Computed values

[PET-OMAD-S (machine-learned potential)] L12 AuPd3 [Pm-3m]: frequency of the lowest Γ-point optical mode (negative values denote imaginary frequencies) = 125.1 1/cm, coefficient of linear expansion at 300 K averaged over the three principal axes = 11.32 ppm/K, overall Grueneisen parameter (T = 300 K) = 2.231, Cp (300 K) = 98.08 J/(mol K), absolute entropy at 298.15 K = 149.60 J/(mol K)
[PET-OMAD-S (machine-learned potential)] perovskite KZnF3 [Pm-3m]: frequency of the lowest Γ-point optical mode (negative values denote imaginary frequencies) = 115.4 1/cm, coefficient of linear expansion at 300 K averaged over the three principal axes = 14.31 ppm/K, overall Grueneisen parameter (T = 300 K) = 1.175, Cp (300 K) = 115.00 J/(mol K), absolute entropy at 298.15 K = 153.15 J/(mol K); vs experimental value: linear thermal expansion coefficient = 15 10⁻⁶/K (295 K, X-ray diffraction)
[DFT (PBEsol)] auricupride (AuCu3): frequency of the lowest Γ-point optical mode (negative values denote imaginary frequencies) = 126.6 1/cm, coefficient of linear expansion at 300 K averaged over the three principal axes = 13.66 ppm/K, overall Grueneisen parameter (T = 300 K) = 2.254, Cp (300 K) = 98.60 J/(mol K), absolute entropy at 298.15 K = 142.88 J/(mol K); vs experimental value: linear thermal expansion coefficient = 15.9 10⁻⁶/K (Cu3Au I, ordered, 293 K), heat capacity = 24.5 J/(mol K) for Cu0.75Au0.25 (298.15 K, isothermal calorimetry), standard entropy = 37.15 J/(mol K) for Cu0.75Au0.25 (S(298.15 K) - S(0) from isothermal calorimetry)
[PET-OMAD-S (machine-learned potential)] ordered Mg0.5Cd0.5Se [No. 160]: frequency of the lowest Γ-point optical mode (negative values denote imaginary frequencies) = 38.24 1/cm, coefficient of linear expansion at 300 K averaged over the three principal axes = 4.788 ppm/K, overall Grueneisen parameter (T = 300 K) = 0.489, Cp (300 K) = 47.30 J/(mol K), absolute entropy at 298.15 K = 77.24 J/(mol K)
[DFT (PBEsol)] ScAg2Ga [Fm-3m]: frequency of the lowest Γ-point optical mode (negative values denote imaginary frequencies) = 102.8 1/cm, coefficient of linear expansion at 300 K averaged over the three principal axes = 18.48 ppm/K, overall Grueneisen parameter (T = 300 K) = 2.486, Cp (300 K) = 101.08 J/(mol K), absolute entropy at 298.15 K = 167.96 J/(mol K)
[DFT (PBEsol)] Au2Bi [Fd-3m], at 4 GPa: frequency of the lowest Γ-point optical mode (negative values denote imaginary frequencies) = 17.23 1/cm, coefficient of linear expansion at 300 K averaged over the three principal axes = 13.34 ppm/K, overall Grueneisen parameter (T = 300 K) = 2.843, Cp (300 K) = 76.74 J/(mol K), absolute entropy at 298.15 K = 160.23 J/(mol K)
[DFT (PBEsol)] Ni2In-type magnesium stannide (Mg2Sn): frequency of the lowest Γ-point optical mode (negative values denote imaginary frequencies) = 30.77 1/cm, coefficient of linear expansion at 300 K averaged over the three principal axes = 28.29 ppm/K, overall Grueneisen parameter (T = 300 K) = 2.227, Cp (300 K) = 76.44 J/(mol K), absolute entropy at 298.15 K = 120.33 J/(mol K); vs experimental value: Mg2Sn (Fm-3m): linear thermal expansion coefficient = 15 10⁻⁶/K (293 K), Grüneisen parameter = 1.27 (high-temperature value, thermal expansion), heat capacity = 72.5 J/(mol K) (300 K), standard entropy = 101.5 J/(mol K) (298 K)
[DFT (PBEsol)] L12 LaPd3: frequency of the lowest Γ-point optical mode (negative values denote imaginary frequencies) = 103.0 1/cm, coefficient of linear expansion at 300 K averaged over the three principal axes = 13.15 ppm/K, overall Grueneisen parameter (T = 300 K) = 2.275, Cp (300 K) = 100.56 J/(mol K), absolute entropy at 298.15 K = 164.60 J/(mol K)
[DFT (PBE)] antifluorite disodium oxide (Na2O), at 7.5 GPa: frequency of the lowest Γ-point optical mode (negative values denote imaginary frequencies) = 270.5 1/cm, coefficient of linear expansion at 300 K averaged over the three principal axes = 15.54 ppm/K, overall Grueneisen parameter (T = 300 K) = 1.293, Cp (300 K) = 65.67 J/(mol K), absolute entropy at 298.15 K = 66.12 J/(mol K); vs experimental value: Na2O (Fm-3m) at ambient pressure: heat capacity = 69.12 J/(mol K) (298 K), standard entropy = 75.1 J/(mol K) (298 K)
[DFT (PBEsol)] alpha-zirconium (Zr): frequency of the lowest Γ-point optical mode (negative values denote imaginary frequencies) = 68.20 1/cm, coefficient of linear expansion at 300 K averaged over the three principal axes = 5.410 ppm/K, overall Grueneisen parameter (T = 300 K) = 0.869, Cp (300 K) = 25.00 J/(mol K), absolute entropy at 298.15 K = 40.93 J/(mol K); vs experimental value: linear thermal expansion coefficient = 5.7 10⁻⁶/K (hcp, polycrystal, 293 K), Grüneisen parameter = 0.771, heat capacity = 25.2 J/(mol K) (273 to 373 K), standard entropy = 38.99 J/(mol K) (298.15 K)
[DFT (PBEsol)] γ-magnesium silver antimonide (MgAgSb), at 1.5 GPa: frequency of the lowest Γ-point optical mode (negative values denote imaginary frequencies) = 144.2 1/cm, coefficient of linear expansion at 300 K averaged over the three principal axes = 14.44 ppm/K, overall Grueneisen parameter (T = 300 K) = 1.788, Cp (300 K) = 73.77 J/(mol K), absolute entropy at 298.15 K = 116.13 J/(mol K); vs experimental value: MgAgSb (F-43m) at ambient pressure: linear thermal expansion coefficient = 21 10⁻⁶/K (300 to 693 K, high-temperature powder X-ray diffraction)
[PET-OMAD-S (machine-learned potential)] NiAs-type platinum monobismuthide (PtBi): frequency of the lowest Γ-point optical mode (negative values denote imaginary frequencies) = 63.02 1/cm, coefficient of linear expansion at 300 K averaged over the three principal axes = 10.62 ppm/K, in-plane (⊥ c) coefficient of linear thermal expansion at 300 K = 19.03 ppm/K, linear thermal expansivity along c at 300 K = -6.214 ppm/K, overall Grueneisen parameter (T = 300 K) = 1.938, Cp (300 K) = 49.98 J/(mol K)
[PET-OMAD-S (machine-learned potential)] InAl2PAs2 [No. 119]: frequency of the lowest Γ-point optical mode (negative values denote imaginary frequencies) = 57.99 1/cm, coefficient of linear expansion at 300 K averaged over the three principal axes = 3.535 ppm/K, overall Grueneisen parameter (T = 300 K) = 0.454, Cp (300 K) = 134.28 J/(mol K), absolute entropy at 298.15 K = 179.46 J/(mol K)
[DFT (PBEsol)] AlB2-type zirconium diboride (ZrB2), at 10 GPa: frequency of the lowest Γ-point optical mode (negative values denote imaginary frequencies) = 485.5 1/cm, coefficient of linear expansion at 300 K averaged over the three principal axes = 3.882 ppm/K, in-plane (⊥ c) coefficient of linear thermal expansion at 300 K = 3.312 ppm/K, linear thermal expansivity along c at 300 K = 5.020 ppm/K, overall Grueneisen parameter (T = 300 K) = 1.279, Cp (300 K) = 46.41 J/(mol K); vs experimental value: ZrB2 (AlB2 type, P6/mmm) at ambient pressure: heat capacity = 48.37 J/(mol K) (298 K); ZrB2 (P6/mmm) at ambient pressure: linear thermal expansion coefficient = 5.9 10⁻⁶/K (300 to 1300 K), linear thermal expansion coefficient = 6.6 10⁻⁶/K (polycrystal, in the basal plane, 298 to 1023 K, high-temperature X-ray diffraction), linear thermal expansion coefficient = 5.9 10⁻⁶/K (along c, 300 K, high-temperature X-ray powder diffraction)
[DFT (PBEsol)] ordered Al0.5Ga0.5N [No. 166]: frequency of the lowest Γ-point optical mode (negative values denote imaginary frequencies) = 195.6 1/cm, coefficient of linear expansion at 300 K averaged over the three principal axes = 8.814 ppm/K, in-plane (⊥ c) coefficient of linear thermal expansion at 300 K = 8.819 ppm/K, linear thermal expansivity along c at 300 K = 8.803 ppm/K, overall Grueneisen parameter (T = 300 K) = 1.927, Cp (300 K) = 36.86 J/(mol K)
[PET-OMAD-S (machine-learned potential)] Al2GaP2As [No. 119]: frequency of the lowest Γ-point optical mode (negative values denote imaginary frequencies) = 87.91 1/cm, coefficient of linear expansion at 300 K averaged over the three principal axes = 3.620 ppm/K, overall Grueneisen parameter (T = 300 K) = 0.486, Cp (300 K) = 130.02 J/(mol K), absolute entropy at 298.15 K = 154.32 J/(mol K)